Computed values

DFT (r2SCAN) run on tetragonal Sr₂Pt₄GaSn₃ (space group P4̄m2) finished: unscreened Drude plasma energy = 4.59 eV, minimum Drude plasma frequency over polarization directions = 3.14 eV, ħω of the lowest plasmon = 12.44 eV, localised surface plasmon Q factor (−ε1/ε2) for 633 nm light = 0.59, solar energy absorption of an opaque layer = 34 %, luminous transmittance of a 10 nm thick film = 36 %
r2SCAN+U run on tetragonal K₂CoSnO₄ (space group I4̄) finished: magnetization = 0.27 T
r2SCAN+U run on monoclinic Pb₂CrF₇ (space group P2₁/c) finished: VB effective density of states at 300 K = 1.4e+20 cm^-3, splitting between the top valence band and the next same-spin band = 0.00 eV, depth of the opposite-spin valence-band top below the VBM = 1.02 eV
hybrid DFT (HSE06) run on rhombohedral Pd₄GeSe₈ (space group R3̄m), V_Pd⁰ center (site 2 of 2), 26-site supercell, all Δμ = 0 relative to the elemental phases (remark: doubtful: it includes the strain energy of another functional's geometry) finished: E_f = 3.0 eV
DFT (r2SCAN) run on La6Zn5 (space group Immm) finished: first-neighbor distance r(La–Zn) = 3.18 Å
r2SCAN+rVV10 run on BaS (100) [Fm3̄m]/InSb (100) [F4̄3m] junction finished: ideal work of separation (W_sep) = 0.601 J/m^2, shortest interfacial contact distance = 2.61 Å, interface dipole potential step ΔV = -1.50 eV
r2SCAN+rVV10 run on monoclinic PdTe₂ (palladium ditelluride) (space group C2/m) finished: D(EF) = 0.47 per eV per atom
r2SCAN shifted to the HSE06 gap run on trigonal Tl₂Rh₂SnS₆ (space group P3̄1m) finished: calculated onset energy in excess of the band gap Eg = 0.94 eV, direct optical absorption onset E_onset at 10 μm⁻¹ = 2.34 eV, 589 nm absorption coefficient due to k-conserving transitions = 3.2 per μm, photovoltaic efficiency limit of a 0.5 μm film from direct optical transitions = 14.4 %
DFT (r2SCAN) run on CrAgAl2 (space group Pmma) finished: net spin moment = 0.0 μB/atom
hybrid DFT (HSE06) run on monoclinic ZnWO₄ (zinc tungstate) (space group P2/c), Zn 2p3/2 core electrons finished: core-level binding energy referenced to the VBM = 1015.92 eV
DFT (r2SCAN) run on tetragonal Sr₂Au₄In₂Ga (space group I4/mmm) finished: strontium 4d density of states at the Fermi energy per eV per strontium atom = 0.37, gold 5d density of states at the Fermi energy per eV per gold atom = 0.056, indium 5s density of states at the Fermi energy per eV per indium atom = 0.074, indium 5p density of states at the Fermi energy per eV per indium atom = 0.48, gallium 4s density of states at the Fermi energy per eV per gallium atom = 0.062, gallium 4p density of states at the Fermi energy per eV per gallium atom = 0.29
DFT (r2SCAN) run on tetragonal La₂Pd₃ZnSn₄ (space group P4̄m2) finished: free-carrier plasma frequency = 4.50 eV, Fermi velocity vF (rms) = 6.57 ×10⁵ m/s, ρλ = 16.9 ×10⁻¹⁶ Ω m², ħω_p,min = 3.35 eV, largest principal value of ωp = 4.98 eV, product of resistivity and electron mean free path along the most favourable axis = 13.8 ×10⁻¹⁶ Ω m²
HSE12 run on Ba2LaBiO6 (space group C2/m), -1.5% uniaxial strain along [010] (remark: without LO-TO splitting) finished: highest-frequency Γ mode without LO–TO splitting = 688 cm⁻¹
hybrid DFT (HSE06) run on chalcopyrite CdSiAs2 (space group I-42d) finished: calculated minimum direct energy gap = 1.43 eV, bandgap calculated with spin–orbit coupling (SOC) = 1.39 eV; vs measured: band gap = 1.55 eV, band gap = 1.6 eV
r2SCAN+rVV10 with HSE06 band edges run on F-43m GaSb(110) on P2/c ScNbO4(110) finished: valence band offset Ev(GaSb) − Ev(ScNbO₄) = 4.16 eV, conduction band offset Ec(GaSb) − Ec(ScNbO₄) = -0.366 eV
DFT (r2SCAN) run on orthorhombic Na₂BaNb₂O₇ (space group Imm2) finished: me* along c = 0.59 m_0, effective electron mass in the a direction = 1.3 m_0
DFT (r2SCAN) run on tetragonal V₃FePt₁₂ (space group P4/mmm) finished: V/N = 15 Å³/atom
DFT (r2SCAN) run on cubic La₂Pd₂O₇ (space group Fd3̄m) finished: shear modulus = 77.7 GPa, elastic modulus = 203 GPa, Poisson's ratio = 0.31, mass per unit volume = 6.90 g cm⁻³, bulk modulus B = 178 GPa, universal anisotropy = 0.20
DFT (r2SCAN) run on monoclinic Ag₂MgSiSe₃S (space group Cm) finished: elastic stiffness constant C11 = 81.7 GPa, elastic stiffness constant C12 = 37.8 GPa, elastic stiffness constant C13 = 47.7 GPa, elastic stiffness constant C22 = 80.5 GPa, elastic stiffness constant C23 = 48.3 GPa, elastic stiffness constant C33 = 72.3 GPa
r2SCAN with HSE06's shift run on amorphous Al45Ti21Zr21Hf13 oxide (remark: a learned potential made the glass) finished: calculated Tauc band gap = 4.298 eV, refractive index at 633 nm = 2.025
DFT (r2SCAN) run on Hf3Pd (space group Cmcm) finished: hafnium 5d density of states at the Fermi energy per eV per hafnium atom = 0.94, palladium 4d density of states at the Fermi energy per eV per palladium atom = 0.16
hybrid DFT (HSE06) run on cubic Co₈N (space group Fm3̄m) (remark: doubtful: the run may have ended in a false, metastable or unconverged electronic or spin state) finished: V/N = 11 Å³/atom
r2SCAN+rVV10 with HSE06 band edges run on film of Pb (100) [Fm3̄m] on HfGeO₄ (001) [I4₁/a] (remark: this method failed a lab check: a barrier's change between two metals on one substrate) finished: Schottky barrier to the conduction band = 0.99 eV, Schottky barrier to the valence band = 5.25 eV
r2SCAN+U run on Cs2TlNpBr6 (space group Pmmn) finished: Np spin moment magnitude (with SOC) = 3.63 μB, total spin magnetization with SOC = 3.88 μB per formula unit
DFT (r2SCAN) run on tetragonal WIr₃Ga₂ (space group P4/mmm) finished: tungsten 5d density of states at the Fermi energy per eV per tungsten atom = 0.62, iridium 5d density of states at the Fermi energy per eV per iridium atom = 0.32, gallium 4s density of states at the Fermi energy per eV per gallium atom = 0.048, gallium 4p density of states at the Fermi energy per eV per gallium atom = 0.11
r2SCAN with HSE06's shift run on amorphous Al₁₉.₅Y₁₁.₂Si₁₀.₈O₄₀.₄N₁₈.₁ (remark: a learned potential made the glass) finished: calculated Tauc band gap = 4.510 eV, refractive index at 633 nm = 1.878
DFT (r2SCAN) run on tetragonal Li₂CaGeO₄ (lithium calcium germanate) (space group I4̄2m) finished: constant-volume specific heat (Cv, 298 K) = 0.766 J/g·K
DFT (r2SCAN) run on rhombohedral SrZr(BO₃)₂ (space group R3̄) finished: energy above the convex hull = 0.0 meV atom⁻¹, cohesive energy (E_coh) = 6.86 eV per atom, mass per unit volume = 4.02 g cm⁻³
r2SCAN with the coupling to phonons run on η-Nb₃Ni₂Si finished: electronic heat capacity coefficient calculated with r2SCAN, after any correction for spin-orbit interaction = 18.53 mJ/(mol K²)
DFT (r2SCAN) run on cubic Bi₁₃O₂₀ (space group I23) (remark: without LO-TO splitting) finished: highest-frequency Γ mode without LO–TO splitting = 623 cm⁻¹
hybrid DFT (HSE06) run on c-silicon, In_Si-B_Si associate finished: binding energy Eb for B_Si⁻ + In_Si⁰ + h⁺ → (B_Si–In_Si)⁰ (energy released on pairing) = 0.47 eV, binding energy Eb for B_Si⁻ + In_Si⁰ → (B_Si–In_Si)⁻ (energy released on pairing) = 0.25 eV, binding energy Eb for B_Si⁻ + In_Si⁻ → (B_Si–In_Si)²⁻ (energy released on pairing) = -0.22 eV
r2SCAN+rVV10 run on monoclinic Cs₂DyPu₂S₆ (space group C2/m) finished: total DOS at the Fermi energy calculated with SOC = 0.64 per eV per atom